- SrPtH₄ in Immm: MACE-MPA-0 (machine-learned potential) cell volume per atom 12.6 Å3/atom
- PbNi₂InO₆ in R3, (01-12) surface: r²SCAN surface formation energy 1.16 J/m^2
- YCrMoO6 in P1: r²SCAN (remark: the magnetic order is undecided) net magnetic moment μ 0.33 μB/atom
- TiNiZn2 in I4/mmm: r²SCAN formation energy from the elements -0.30 eV per atom
- Rb₂OSeCl₄ in Cmcm: r2SCAN+rVV10 ⟨q_Bader⟩(Rb) 0.88 e, ⟨q_Bader⟩(O) -1.00 e, ⟨q_Bader⟩(Se) 1.64 e, ⟨q_Bader⟩(Cl) -0.60 e
- SrPt2Zn2 in I4/mmm: r²SCAN mean Sr Bader volume 17.9 Å³, mean Pt Bader volume 23.5 Å³, mean Zn Bader volume 15.4 Å³
- Si₂N₂O in Cmc2₁, +1.5% isotropic strain within the (001) plane: r²SCAN unit-cell parameter a 9.021 Å, b-axis lattice constant 5.584 Å, lattice parameter c 4.834 Å, mass per unit volume 2.733 g/cc, mean nearest-neighbour distance 1.671 Å, shortest Si nearest-neighbour distance 1.635 Å [experiment: Si2N2O (Cmc21): a = 8.843, b = 5.473, c = 4.835 Å (on the paper's own axes); unstrained Si2N2O (sinoite, Cmc21): density 2.84 g/cm³ (calculated from X-ray cell)]
- NdP₃O₉ in C222₁: r²SCAN elastic constant C44 14.7 GPa, elastic constant C55 20.5 GPa, elastic constant C66 30.0 GPa
- MgHg₂ZnTe₄ in R3m: r²SCAN cell volume per atom 33.3 Å3/atom
- Cs₂Ho₂PaS₆ in C2/m: r2SCAN+rVV10 (remark: 4f levels left out) energy above the convex hull 0.0 meV per atom, mass per unit volume 4.96 g/cc, total magnetization excluding 4f moments 1 μB per formula unit, formation enthalpy with spin-orbit coupling -2.101 eV per atom
- Ta₈Pd in I4/mmm, (100) surface, d_slab = 9.6 Å: HISS near-Fermi-level density of states (DOS, window half-width ≈ 0.2 eV) 0.620 states/eV per atom
- Y₄ZnN₃ in P6₃/mmc: GGA-PBEsol (remark: the magnetic order is undecided) net magnetic moment μ 0.07 μB/atom
- ZrCu6Ga6 in Immm, (101) surface: r²SCAN surface formation energy 1.38 J/m^2
- LaNiAuSn₂ in P4/nmm: r²SCAN interband contribution to ε2 at 3 eV 12, interband contribution to ε2 at 5 eV 7.9
- La2Zn4Ga3Sn in P-4m2: r²SCAN Ga 4s orbital occupancy per atom 1.4, occupied Ga 4s band center relative to the Fermi level -6.47 eV, Ga 4p orbital occupancy per atom 2.8, occupied Ga 4p band center relative to the Fermi level -2.66 eV, Sn 5s orbital occupancy per atom 1.4, occupied Sn 5s band center relative to the Fermi level -7.76 eV
- Sb₂Se₂S in R3m: r2SCAN+rVV10 mn* parallel to the (001) plane 0.19 m_e, me*[001] 1.1 m_e